Calculated properties

Zr30BeIn4CBi18 (P31m, no. 157) (element: C) was studied in a learned potential, harmonic, at constant volume, without any electrons' part, on a structure that the potential relaxed and DFT didn't, where its harmonic heat capacity at 298 K by a learned potential equals 1280 J/(mol K).

ScZrFe2Si2C (Cm, no. 8) was studied in r2SCAN, where its energy above hull equals 87 meV/atom, its cohesive energy equals 5.75 eV/atom, its states at Fermi level equals 0.41 per eV per atom, its unenhanced Sommerfeld coefficient equals 6.79 mJ/(mol K²) and its density equals 5.50 g/cm³.

Within r²SCAN+rVV10, CdAlSbS (R3m) is found to have a vibrational entropy (50 K) of 21.6 J/(mol K), a vibrational entropy (100 K) of 52.8 J/(mol K), a vibrational entropy (200 K) of 102.4 J/(mol K), a vibrational entropy (298 K) of 137.2 J/(mol K), a vibrational entropy (600 K) of 203.6 J/(mol K) and a vibrational entropy (1000 K) of 254.0 J/(mol K).

Ca2ZnSn2 (C2/m) was studied in r2SCAN, where its energy above hull equals 34 meV/atom, its cohesive energy equals 3.05 eV/atom, its states at Fermi level equals 0.21 per eV per atom, its unenhanced Sommerfeld coefficient equals 2.45 mJ/(mol K²), its density equals 4.81 g/cm³ and its formation energy with spin-orbit coupling equals -0.621 eV/atom.

Within r2SCAN, LaPd3Ge2 (C2/m) is found to have an energy above hull of 0.0 meV/atom, a cohesive energy of 4.83 eV/atom, a states at Fermi level of 0.44 per eV per atom, an unenhanced Sommerfeld coefficient of 6.24 mJ/(mol K²) and a density of 9.01 g/cm³.

Within r2SCAN, CaPd4Si4 (P42/nmc, no. 137) is found to have an energy above hull of 94 meV/atom, a cohesive energy of 4.72 eV/atom, a states at Fermi level of 0.30 per eV per atom, an unenhanced Sommerfeld coefficient of 6.39 mJ/(mol K²) and a density of 6.47 g/cm³.

V3TeSe5 (Cm) was studied in PBEsol+DMFT, where its electronic heat capacity coefficient γ equals 22.014 mJ/(mol K²).

Tl3U3TiS8 (R-3m, no. 166) was studied in r²SCAN+rVV10, where its energy above hull equals 67 meV/atom, its cohesive energy equals 5.01 eV/atom, its states at Fermi level equals 0.31 per eV per atom, its unenhanced Sommerfeld coefficient equals 11.1 mJ/(mol K²), its density equals 6.70 g/cm³ and its formation energy with spin-orbit coupling equals -1.332 eV/atom.

Within r2SCAN, iron distannide (FeSn2) (Fm-3m, no. 225) is found to have an energy above hull of 206 meV/atom, a cohesive energy of 3.52 eV/atom, a states at Fermi level of 0.50 per eV per atom, an unenhanced Sommerfeld coefficient of 3.54 mJ/(mol K²), a density of 7.45 g/cm³ and a formation energy with spin-orbit coupling of 0.208 eV/atom.

Within r2SCAN, Sc2Ru5GaB2 (P4/mbm) is found to have an energy above hull of 0.0 meV/atom, a cohesive energy of 6.08 eV/atom, a states at Fermi level of 0.77 per eV per atom, an unenhanced Sommerfeld coefficient of 18.1 mJ/(mol K²) and a density of 8.72 g/cm³.

AlW3O8 (P-1, no. 2) was studied in harmonic phonons in HSE06 (with PBEsol+U's Born charges), where its vibrational entropy at 298 K by HSE06 equals 192 J/(mol K), its harmonic heat capacity at 298 K by HSE06 equals 214 J/(mol K), its ratio of the lowest phonon gap's upper edge to its lower (1 if there is no gap) by HSE06 equals 1.06, its highest phonon at Γ without the LO shift by HSE06 equals 851 cm⁻¹, its most imaginary phonon (negative, or 0 if there is none) by HSE06 equals 0 cm⁻¹ and its lowest optical phonon at Γ (negative if imaginary) by HSE06 equals 92 cm⁻¹.

Within r²SCAN+rVV10, SrCa3Se4 (P4/mmm) is found to have a vibrational entropy (50 K) of 28.0 J/(mol K), a vibrational entropy (100 K) of 100.0 J/(mol K), a vibrational entropy (200 K) of 214.4 J/(mol K), a vibrational entropy (298 K) of 288.8 J/(mol K), a vibrational entropy (600 K) of 424.8 J/(mol K) and a vibrational entropy (1000 K) of 526.4 J/(mol K).

CsNa3P4O12·4H2O (Imm2, no. 44) was studied in r2SCAN, where its vibrational entropy (50 K) equals 61 J/(mol K), its vibrational entropy (100 K) equals 176 J/(mol K), its vibrational entropy (200 K) equals 387 J/(mol K), its vibrational entropy (298 K) equals 560 J/(mol K), its vibrational entropy (600 K) equals 950 J/(mol K) and its vibrational entropy (1000 K) equals 1290 J/(mol K).

Within r2SCAN, BiScIrO6 (P-31c, no. 163) is found to have a vibrational entropy (50 K) of 19.8 J/(mol K), a vibrational entropy (100 K) of 58.5 J/(mol K), a vibrational entropy (200 K) of 132.3 J/(mol K), a vibrational entropy (298 K) of 196.2 J/(mol K), a vibrational entropy (600 K) of 333.0 J/(mol K) and a vibrational entropy (1000 K) of 442.8 J/(mol K).

Within r²SCAN, quasi-harmonic to first order, at constant pressure, with the electrons' part, if any, sulvanite Cu3NbSe4 (P-43m) is found to have a heat capacity at constant pressure at 300 K by r2SCAN of 190.4 J/(mol K).

Zn3SiAs4 (Pmn21) was studied in r2SCAN, where its energy above hull equals 110 meV/atom, its cohesive energy equals 2.71 eV/atom, its states at Fermi level equals 0.46 per eV per atom, its unenhanced Sommerfeld coefficient equals 8.64 mJ/(mol K²) and its density equals 5.01 g/cm³.

Within a learned potential, harmonic, on a structure that the potential relaxed and DFT didn't, AlN (Pbam) is found to have a ratio of the lowest phonon gap's upper edge to its lower (1 if there is no gap) by a learned potential of 1, a zero-point energy by a learned potential of 99.6 meV per atom and a vibrational entropy at 298 K by a learned potential of 19.6 J/(mol K). Experimentally, AlN (P63mc) has a standard entropy of 20.2 J/(mol K) (298.15 K, evaluated compilation).

Within r2SCAN, Ti4MoTe4 (I4/m, no. 87) is found to have an energy above hull of 0.0 meV/atom, a cohesive energy of 4.46 eV/atom, a states at Fermi level of 0.23 per eV per atom, an unenhanced Sommerfeld coefficient of 4.77 mJ/(mol K²), a density of 6.40 g/cm³ and a formation energy with spin-orbit coupling of -0.733 eV/atom.

Within r²SCAN+rVV10, LiTl2RhBr6 (P-3m1, no. 164) is found to have an isochoric heat capacity (50 K) of 131 J/(mol K), an isochoric heat capacity (100 K) of 191 J/(mol K), an isochoric heat capacity (200 K) of 230 J/(mol K), an isochoric heat capacity (298 K) of 240 J/(mol K), an isochoric heat capacity (600 K) of 247 J/(mol K) and an isochoric heat capacity (1000 K) of 249 J/(mol K).

Within r2SCAN, ScPt2ZnGa2 (P-3m1, no. 164) is found to have an energy above hull of 75 meV/atom, a cohesive energy of 4.56 eV/atom, a states at Fermi level of 0.41 per eV per atom, an unenhanced Sommerfeld coefficient of 5.76 mJ/(mol K²), a density of 11.01 g/cm³ and a formation energy with spin-orbit coupling of -0.785 eV/atom.

Ir2CrGe (I4/mmm, no. 139) was studied in r2SCAN, where its energy above hull equals 12 meV/atom, its cohesive energy equals 5.69 eV/atom, its states at Fermi level equals 0.28 per eV per atom, its unenhanced Sommerfeld coefficient equals 2.68 mJ/(mol K²), its density equals 15.27 g/cm³ and its formation energy with spin-orbit coupling equals -0.263 eV/atom.

Within r2SCAN, YZr5O12 (P1, no. 1) is found to have a vibrational entropy (50 K) of 16 J/(mol K), a vibrational entropy (100 K) of 72 J/(mol K), a vibrational entropy (200 K) of 209 J/(mol K), a vibrational entropy (298 K) of 333 J/(mol K), a vibrational entropy (600 K) of 603 J/(mol K) and a vibrational entropy (1000 K) of 823 J/(mol K).

Within r2SCAN, LaNiAs2 (Cmcm, no. 63) is found to have an energy above hull of 56 meV/atom, a cohesive energy of 4.59 eV/atom, a states at Fermi level of 0.45 per eV per atom, an unenhanced Sommerfeld coefficient of 4.24 mJ/(mol K²) and a density of 7.31 g/cm³.

AuPd2Sn (P3m1, no. 156) was studied in PBEsol+DMFT, where its electronic heat capacity coefficient γ equals 3.284 mJ/(mol K²).

Within r2SCAN, Pd3Te2 (P21/m, no. 11) is found to have an energy above hull of 85 meV/atom, a cohesive energy of 3.68 eV/atom, a states at Fermi level of 0.51 per eV per atom, an unenhanced Sommerfeld coefficient of 5.95 mJ/(mol K²), a density of 8.88 g/cm³ and a formation energy with spin-orbit coupling of -0.303 eV/atom. In experiments on Pd3Te2 (Rh3Te2 type, Cmcm), the density is 9.87 g/cm³ (X-ray density, X-ray diffraction).

LaMg3Zn (P21/m) was studied in r2SCAN, where its energy above hull equals 72 meV/atom, its cohesive energy equals 2.24 eV/atom, its states at Fermi level equals 0.75 per eV per atom, its unenhanced Sommerfeld coefficient equals 8.90 mJ/(mol K²) and its density equals 3.73 g/cm³.

Ba2Co(OH)6 (P21/c, no. 14) was studied in r²SCAN+U, where its isochoric heat capacity (50 K) equals 51 J/(mol K), its isochoric heat capacity (100 K) equals 118 J/(mol K), its isochoric heat capacity (200 K) equals 198 J/(mol K), its isochoric heat capacity (298 K) equals 242 J/(mol K), its isochoric heat capacity (600 K) equals 297 J/(mol K) and its isochoric heat capacity (1000 K) equals 321 J/(mol K).

Ta3Si2 (P4/mbm, no. 127) was studied in r2SCAN, where its energy above hull equals 44 meV/atom, its cohesive energy equals 7.25 eV/atom, its states at Fermi level equals 0.57 per eV per atom, its unenhanced Sommerfeld coefficient equals 6.75 mJ/(mol K²), its density equals 12.74 g/cm³ and its formation energy with spin-orbit coupling equals -0.614 eV/atom.

Within PBEsol, rock-salt barium oxide (BaO) (Fm-3m, no. 225) is found to have a mean linear thermal expansion coefficient at 300 K of 15.11 10⁻⁶/K, a mean Grüneisen parameter at 300 K of 1.875, a heat capacity at constant pressure at 300 K of 48.32 J/(mol K) and an entropy at 298.15 K of 73.70 J/(mol K). As measured, BaO (Fm-3m) has a linear thermal expansion coefficient of 17.8 10⁻⁶/K (cubic), a Grüneisen parameter of 1.56, a heat capacity of 47.45 J/(mol K) (298 K) and a standard entropy of 70.4 J/(mol K) (298 K).

RhInGa2 (Cmcm) was studied in r2SCAN, where its energy above hull equals 11 meV/atom, its cohesive energy equals 3.80 eV/atom, its states at Fermi level equals 0.29 per eV per atom, its unenhanced Sommerfeld coefficient equals 2.72 mJ/(mol K²) and its density equals 8.58 g/cm³.

V4CrCo3 (P4/mmm) was studied in PBEsol+DMFT, where its electronic heat capacity coefficient γ equals 72.984 mJ/(mol K²).

Within r2SCAN, Cu3AsSe2S2 (C2, no. 5) is found to have a vibrational entropy (50 K) of 36.0 J/(mol K), a vibrational entropy (100 K) of 100.8 J/(mol K), a vibrational entropy (200 K) of 206.4 J/(mol K), a vibrational entropy (298 K) of 278.4 J/(mol K), a vibrational entropy (600 K) of 412.8 J/(mol K) and a vibrational entropy (1000 K) of 513.6 J/(mol K).